First-principles data

We ran PBEsol on Pb2Cd2S3Se (R-3m) and found that its computed lowest direct band-gap energy E_dir is 0.799 eV.
When RbBrCl2 (R-3m) is calculated with PBE0, the computed lowest direct band-gap energy E_dir is 4.761 eV.
When CuAu-ordered GaAlN2 (+2.25% shear strain between [100] and [001]) is calculated with r2SCAN, the computed lowest direct band-gap energy E_dir is 3.325 eV.
We ran GW (G₀W₀@r2SCAN) on SrCaTi2N4 (P4mm) and found that its computed lowest direct band-gap energy E_dir is 1.979 eV.
When Cd6SeS3Te2 (C2) (+2.4% shear strain between [100] and [010]) is calculated with PBEsol, the computed lowest direct band-gap energy E_dir is 0.463 eV.
When MgCd2S2Se (Imm2) (at 2 GPa) is calculated with r2SCAN, the computed lowest direct band-gap energy E_dir is 2.014 eV.
When Al5N2P3 (R3m) (-0.8% uniaxial strain along [11-20]) is calculated with HISS, the computed lowest direct band-gap energy E_dir is 1.088 eV, the strain energy Es is 0.518 meV per atom and the uniaxial stress (+ tensile, − compressive) is -1.315 GPa.
We ran HSE06+D3(BJ) on C4H5NO4Se (P-1) (+0.8% uniaxial strain along [010]) and found that its computed lowest direct band-gap energy E_dir is 4.780 eV.
When Mg2ZnBN3 (P63/mmc) (-0.75% biaxial strain in the (0001) plane) is calculated with LDA, the computed lowest direct band-gap energy E_dir is 1.077 eV.
When HfZrN2O (I4mm) (at 9 GPa) is calculated with PBEsol, the computed lowest direct band-gap energy E_dir is 2.055 eV.
We ran evGW@r2SCAN on RbLaO2 (R-3m) and found that its computed lowest direct band-gap energy E_dir is 5.638 eV.
We ran r2SCANh on Pb3MgSe4 (R-3m) and found that its computed lowest direct band-gap energy E_dir is 1.176 eV.
When ZnAl2Te4 (I-4) is calculated with PBEsol, the computed lowest direct band-gap energy E_dir is 1.664 eV.
When δ-Ga2O3 is calculated with HSE06, the computed lowest direct band-gap energy E_dir is 4.440 eV. Measurements on Ga2O3 (β, C2/m) find a smallest direct gap of 4.9 eV (ARPES).
When ZrO2 (Pca21) (+1% biaxial strain in the (010) plane) is calculated with LDA, the computed lowest direct band-gap energy E_dir is 3.860 eV. Experiment gives unstrained ZrO2 (monoclinic, P21/c) a smallest direct gap of 5.3 eV (electron energy loss spectroscopy).
When Zr2N2Se (P6_3/mmc) is calculated with HISS, the computed lowest direct band-gap energy E_dir is 2.961 eV.
When KLuSe2 (P-3m1) is calculated with PBEsol, the computed lowest direct band-gap energy E_dir is 2.321 eV.
When CdHg2SeO6 (P-1) is calculated with HSEsol, the computed lowest direct band-gap energy E_dir is 2.662 eV.
We ran HSE06 on half-Heusler TiIrAs (F-43m) (-1% biaxial strain in the (001) plane) and found that its computed lowest direct band-gap energy E_dir is 1.600 eV.
When CdSnS2 (P6_3mc) is calculated with PBE0, the computed lowest direct band-gap energy E_dir is 2.716 eV.
We ran HSE06 on MgHg3SSe2Te (Cm) (+2.4% biaxial strain in the (100) plane, other dimensions held) and found that its computed lowest direct band-gap energy E_dir is 0.639 eV, its strain energy Es is 11.22 meV per atom and its average in-plane normal stress (+ tensile, − compressive) is 2.470 GPa.
We ran HSE06 on Sc7GaN8 (P4/mmm) and found that its computed lowest direct band-gap energy E_dir is 1.016 eV.
When RbLi2SbBr6 (R-3) (-1.6% biaxial strain in the (0001) plane) is calculated with mBEEF, the computed lowest direct band-gap energy E_dir is 3.381 eV.
We ran GW (G₀W₀@PBE) on half-Heusler YNiBi (+2% biaxial strain in the (001) plane, other dimensions held) and found that its computed lowest direct band-gap energy E_dir is 0.410 eV.